Simulation summary

At the r2SCAN+rVV10 level, Ag2SbF8 (space group C2/m, #12) shows an elastic stiffness C44 of 5.2 GPa, an elastic stiffness C55 of 16.8 GPa, an elastic stiffness C66 of 0.9 GPa, an elastic stiffness C15 of -7.2 GPa, an elastic stiffness C25 of 0.6 GPa and an elastic stiffness C35 of -22.0 GPa. According to r2SCAN meta-GGA, the (010) face of Sn2CuAs3 (space group Cc, #9) has a work function Φ of 4.69 eV. At the r2SCAN+rVV10 with HSE06 band edges level, c-BN (110) contacted by hexagonal Ta2GaC (0001) (remark: this method failed a lab check: a barrier's change between two metals on one substrate) shows an n-SBH of 3.20 eV and a p-SBH of 2.59 eV. According to HSE06 hybrid DFT, MgAgNa2Br5 (space group Cmc21, #36) has a calculated bandgap energy of 3.89 eV. At the r2SCAN meta-GGA level, RhRuBaP2 (space group I-4m2, #119) shows an elastic stiffness C11 of 223 GPa, an elastic stiffness C12 of 87.1 GPa, an elastic stiffness C13 of 51.7 GPa, an elastic stiffness C33 of 126 GPa, an elastic stiffness C44 of 32.7 GPa and an elastic stiffness C66 of 117 GPa. At the r2SCAN+rVV10 with HSE06 band edges level, interstitial H in zinc-blende GaSb (space group F-43m) shows a 0–0 transition energy for hole capture starting from charge state 0 of 0.66 eV, a relaxation energy for hole capture in charge state 0 of 0.33 eV, a mean energy of the phonons coupled to hole capture by a centre of charge 0 of 123 meV and a crossing-point barrier for nonradiative multiphonon hole capture by the center in charge state 0 of 0.08 eV. At the DFT-LDA level, zinc-blende MgTe shows a mean atomic volume of 32.2 Å3/atom. Measurements on MgTe (P63mc) find a volume of 33.00 Å³/atom (diffraction). At the DFT (PBEsol) level, Ru2CuAl6 (space group P-3m1) shows a compression modulus of 118 GPa. According to WC, GaNaSe2S (space group Cm, #8) has a mean atomic volume of 23.4 Å3/atom. According to r2SCAN meta-GGA, Rh2RuTi3 (space group P4/mmm, #123) has an ε″ (interband, 3 eV) of 26 and an ε″ (interband, 5 eV) of 14. According to r2SCAN meta-GGA, In3O2F5 (space group Pnma, #62) has an average In vibrational frequency ωav of 173 cm-1, an average O vibrational frequency ωav of 462 cm-1 and an average F vibrational frequency ωav of 293 cm-1. At the r2SCAN+U level, NpLi4O5 (space group I4/m, #87) shows a principal component of the electric field gradient at the lithium site of -0.064 ×10²¹ V/m², a η of the EFG at Li of 0.66, an absolute value of the nuclear quadrupole coupling constant of lithium of 0.062 MHz and a position of the highest-frequency peak in the lithium NQR spectrum of 0.033 MHz. At the r2SCAN+rVV10 level, Sn3BaTe4 (space group Cmmm, #65) shows a shear elastic modulus of 22.5 GPa, a Young's modulus of 57.1 GPa, a ν of 0.27, a theoretical density of 5.99 g/cm³, a K of 41.6 GPa and an elastic anisotropy (universal index) of 3.8. At the r2SCAN meta-GGA level, TaLaSr2N4 (space group Pmn21, #31) (remark: signs depend on the cell's orientation) shows a second-order nonlinear coefficient d33 of -19.2 pm/V, a second-order nonlinear coefficient d32 of 7.74 pm/V and a second-order nonlinear coefficient d31 of 6.28 pm/V. According to r2SCAN meta-GGA, TaMo3 (space group Immm) (+2% uniaxial strain along [001], other dimensions held) has an average nearest-neighbor distance of 2.761 Å, a minimum first-shell coordination distance d_min of Ta of 2.761 Å and a maximum distance from Ta to its first-shell neighbors of 2.827 Å. At the r2SCAN meta-GGA level, Na on Cd's site next to Na on Cd's site in zinc-blende CdTe (space group F-43m) shows a binding energy of the complex (isolated defects minus complex) for Na_Cd^{-1} + Na_Cd^{-1} -> (Na_Cd-Na_Cd)^{-2} of -0.32 eV.